Computed values

FeN (space group F-43m) by hybrid HSE06, Reuss's bound at 300 K → Reuss bulk modulus B_R at room temperature (HSE06) 176.3 GPa; vs observed: FeN (P63/mmc): bulk modulus 185 GPa (single crystal, single-crystal synchrotron XRD in a diamond anvil cell)